Computed values

rVV10 predicts that Sc replacing Mo (ScMo) in MoWSTe₃ (space group P3m1) (1 out of 4) has a length of lattice vector a of 3.497 Å, a c lattice constant of 13.95 Å, a ⟨d⟩ from the doped site to its 6 NNs of 2.853 Å and a per-atom volume change ΔV/V_0 of 1.238 %.
DFT-PBE gives sodium metathioantimonite (NaSbS₂) (space group P2/c) a ρ of 3.65 g cm⁻³, an energy relative to competing phases of 37 meV per atom and an E_coh per atom of 3.13 eV per atom. Measurements on NaSbS2 (β, NaCl type, high-temperature modification, Fm-3m) find a density of 3.6 g/cm³ (X-ray density).
r2SCAN+U predicts that CrBF₅ (space group C2) has a ρ of 3.16 g cm⁻³ and an energy relative to competing phases of -5 meV per atom.
r2SCAN+D4 predicts that (P3N3Br2Cl4)(Br2) (space group Cm) has a ρ of 2.71 g cm⁻³ and an energy relative to competing phases of 53 meV per atom.
DFT (r2SCAN) predicts that calcium scandium oxide (CaSc₂O₄) (space group Cmcm) has a ρ of 3.89 g cm⁻³, an energy relative to competing phases of 16 meV per atom and an E_coh per atom of 6.75 eV per atom. Experiment gives CaSc2O4 (Pnma) a density of 3.89 g/cm³.
hybrid DFT (HSE06) predicts that Tl₉SbTe₃S₃ (space group P1) has a calculated direct gap E_g^dir of 1.02 eV and a calculated band gap with SOC of 0.68 eV.
r2SCAN+rVV10 predicts that AgLi₄Cl₅ (space group I4/mmm) has a ratio of the larger to the smaller of the average electron and hole effective masses of 1.03.
DFT (r2SCAN) gives ZrLu₂O₅ (space group Cmcm) a calculated direct gap E_g^dir of 4.72 eV.
PBEsol, harmonic predicts that Ba2MgS2F2 (space group I-4m2) has a lowest Γ-point optical phonon frequency (PBEsol, negative if imaginary) of 59 1/cm, an ω_max(Γ) (PBEsol, no NAC) of 383 1/cm, a min ω_ph(q) over cell-doubling q (PBEsol, < 0 if imaginary) of 39 1/cm, a most negative phonon frequency (PBEsol, 0 if no imaginary modes) of 0 1/cm, a PBEsol highest phonon frequency ω_max of 392 1/cm and an average phonon frequency (PBEsol) of 178 1/cm.
r2SCAN+rVV10 predicts that Rb2C6H (space group P-3m1) has a ρ of 2.86 g cm⁻³, an energy relative to competing phases of 4 meV per atom, an E_coh per atom of 5.68 eV per atom and a DOS(E_F) of 0.21 per eV per atom.
r2SCAN+U predicts that K3Mn2SbO6 (space group C2/m) has an enthalpy of formation of -1.88 eV per atom.
r2SCAN+rVV10 gives disodium sulfide (Na₂S) (space group R3m) a volume per atom of 22.1 Å³/atom. When Na2S (Fm-3m) is measured, the volume is 23.39 Å³/atom (diffraction).
MACE-MPA-0 (machine-learned potential) gives the (101) facet of copper(II) oxide (CuO) (space group P4₂/mmc) (thickness t = 10.3 Å) a surface energy per unit area of 0.54 J/m^2.
r2SCAN+rVV10 gives MgSbSe2I (space group C2/m) a ρ of 5.19 g cm⁻³, an energy relative to competing phases of -14 meV per atom and an E_coh per atom of 3.12 eV per atom.
DFT (LDA) predicts that YSbTe₄ (space group P4/nmm) has a net spin moment of 0.00 μB/atom.
DFT (r2SCAN) predicts that FeLi₂Si (space group F4̄3m) has a max. atomic moment of 2.78 μB, a magnetization of 0.00 T, an absolute DOS spin polarization at E_F of 0.0 % and a FM stabilisation energy against the most favourable competing order of -163 meV per magnetic atom.
r2SCAN+rVV10 predicts that LaGeSb (space group Cmcm) has a ρ of 6.83 g cm⁻³, an energy relative to competing phases of 66 meV per atom, an E_coh per atom of 4.64 eV per atom and a DOS(E_F) of 0.29 per eV per atom.
DFT (LDA) gives fcc aluminium (+1.6% isotropic strain within the (111) plane) a resistivity–mean free path product in the basal plane of 4.832 10⁻¹⁶ Ω m², a bulk resistivity × MFP, c direction of 5.226 10⁻¹⁶ Ω m², a strain energy of 3.970 meV per atom and an average in-plane normal stress (+ tensile, − compressive) of 2.458 GPa.
DFT (r2SCAN) predicts that Si₃TeO₈ (space group C2) has a ρ of 3.07 g cm⁻³, an energy relative to competing phases of 73 meV per atom and an E_coh per atom of 5.71 eV per atom.
DFT (r2SCAN) gives La2Ni9Zn8 (space group R-3m) a ρ of 8.25 g cm⁻³, an E_coh per atom of 3.48 eV per atom and a DOS(E_F) of 0.58 per eV per atom.
WC gives TiCuAg (space group P3m1) an electronic DOS in a window of about ±0.2 eV centered on the Fermi energy of 0.832 states/eV per atom and a Fermi-surface average of v_F of 3.363 10⁵ m/s.
DFT (r2SCAN) predicts that Sr2HfSnO6 (space group R-3) has a volume per atom of 13.5 Å³/atom.
PET-OMat-S (machine-learned potential) gives Th₃Ge₂ (space group P4/mbm) (-1.5% isotropic strain within the (001) plane) a lowest ω_opt(Γ) (< 0 if imaginary) of 58.19 1/cm.
DFT-PBEsol predicts that PdZrSi (space group F4̄3m) has a ρ of 6.819 g cm⁻³, a mean nearest-neighbour (NN) spacing of 2.613 Å, a length of lattice vector a of 6.036 Å and a mean distance d_avg of the 4 nearest atoms from the Zr site of 2.613 Å.